DFT results

crystal  space group  theory  result  expt.
SrAgSeF  P4/nmm  DFT (r2SCAN)  vibrational entropy (50 K) 23.6 J/(mol K); vibrational entropy (100 K) 62.0 J/(mol K); vibrational entropy (200 K) 118.4 J/(mol K); vibrational entropy (298 K) 155.2 J/(mol K); vibrational entropy (600 K) 223.2 J/(mol K); vibrational entropy (1000 K) 273.6 J/(mol K)  -
Co₂Mo₄C  Fd3̄m  DFT (r2SCAN)  vibrational entropy (50 K) 9.8 J/(mol K); vibrational entropy (100 K) 49.7 J/(mol K); vibrational entropy (200 K) 126.7 J/(mol K); vibrational entropy (298 K) 184.1 J/(mol K); vibrational entropy (600 K) 296.8 J/(mol K); vibrational entropy (1000 K) 383.6 J/(mol K)  -
yttrium orthotantalate (YTaO4)  P2₁/c  DFT (r2SCAN)  vibrational entropy (50 K) 7.8 J/(mol K); vibrational entropy (100 K) 29.4 J/(mol K); vibrational entropy (200 K) 77.4 J/(mol K); vibrational entropy (298 K) 118.8 J/(mol K); vibrational entropy (600 K) 208.8 J/(mol K); vibrational entropy (1000 K) 281.4 J/(mol K)  YTaO4 (M' monoclinic, P2/c): standard entropy = 115.6 J/(mol K) (powder, 298 K, cryogenic heat capacity measurements)
Cd₂CaRb₂O₄  C2/m  DFT (r2SCAN)  vibrational entropy (50 K) 34.2 J/(mol K); vibrational entropy (100 K) 97.2 J/(mol K); vibrational entropy (200 K) 200.7 J/(mol K); vibrational entropy (298 K) 276.3 J/(mol K); vibrational entropy (600 K) 423.9 J/(mol K); vibrational entropy (1000 K) 535.5 J/(mol K)  -
TiNaKO₃  C2/c  DFT (r2SCAN)  vibrational entropy (50 K) 9.6 J/(mol K); vibrational entropy (100 K) 36.6 J/(mol K); vibrational entropy (200 K) 90.6 J/(mol K); vibrational entropy (298 K) 134.4 J/(mol K); vibrational entropy (600 K) 226.2 J/(mol K); vibrational entropy (1000 K) 300.0 J/(mol K)  -
ScZrV2O6  P1  r2SCAN+U  vibrational entropy (50 K) 5 J/(mol K); vibrational entropy (100 K) 29 J/(mol K); vibrational entropy (200 K) 100 J/(mol K); vibrational entropy (298 K) 168 J/(mol K); vibrational entropy (600 K) 318 J/(mol K); vibrational entropy (1000 K) 440 J/(mol K)  -
Ag₂As₂O₇  Fd3̄m  DFT (r2SCAN)  vibrational entropy (100 K) 47 J/(mol K); vibrational entropy (200 K) 132 J/(mol K); vibrational entropy (298 K) 207 J/(mol K); vibrational entropy (600 K) 372 J/(mol K); vibrational entropy (1000 K) 505 J/(mol K)  -
thallium hexachlorostannate (Tl2SnCl6)  Fm3̄m  r2SCAN+rVV10  vibrational entropy (50 K) 100.8 J/(mol K); vibrational entropy (100 K) 194.4 J/(mol K); vibrational entropy (200 K) 321.3 J/(mol K); vibrational entropy (298 K) 404.1 J/(mol K); vibrational entropy (600 K) 557.1 J/(mol K); vibrational entropy (1000 K) 670.5 J/(mol K)  -
NbNaSeS  P6₃mc  DFT (r2SCAN)  vibrational entropy (50 K) 6.4 J/(mol K); vibrational entropy (100 K) 28.8 J/(mol K); vibrational entropy (200 K) 75.6 J/(mol K); vibrational entropy (298 K) 110.0 J/(mol K); vibrational entropy (600 K) 176.4 J/(mol K); vibrational entropy (1000 K) 226.4 J/(mol K)  -
ZnO  P63mc  DFT (r2SCAN)  vibrational entropy (50 K) 3.6 J/(mol K); vibrational entropy (100 K) 12.4 J/(mol K); vibrational entropy (200 K) 29.6 J/(mol K); vibrational entropy (298 K) 44.2 J/(mol K); vibrational entropy (600 K) 75.0 J/(mol K); vibrational entropy (1000 K) 99.4 J/(mol K)  ZnO (wurtzite, P63mc): standard entropy = 43.9 J/(mol K)
lanthanum oxytelluride (La2O2Te)  P6₃/mmc  DFT (r2SCAN)  vibrational entropy (50 K) 16.5 J/(mol K); vibrational entropy (100 K) 52.5 J/(mol K); vibrational entropy (200 K) 113.0 J/(mol K); vibrational entropy (298 K) 156.5 J/(mol K); vibrational entropy (600 K) 239.0 J/(mol K); vibrational entropy (1000 K) 302.0 J/(mol K)  -
stannite SnZnAg₂Te₄  -  r2SCAN+rVV10  vibrational entropy (50 K) 81.6 J/(mol K); vibrational entropy (100 K) 173.6 J/(mol K); vibrational entropy (200 K) 296.0 J/(mol K); vibrational entropy (298 K) 372.8 J/(mol K); vibrational entropy (600 K) 510.4 J/(mol K); vibrational entropy (1000 K) 611.2 J/(mol K)  -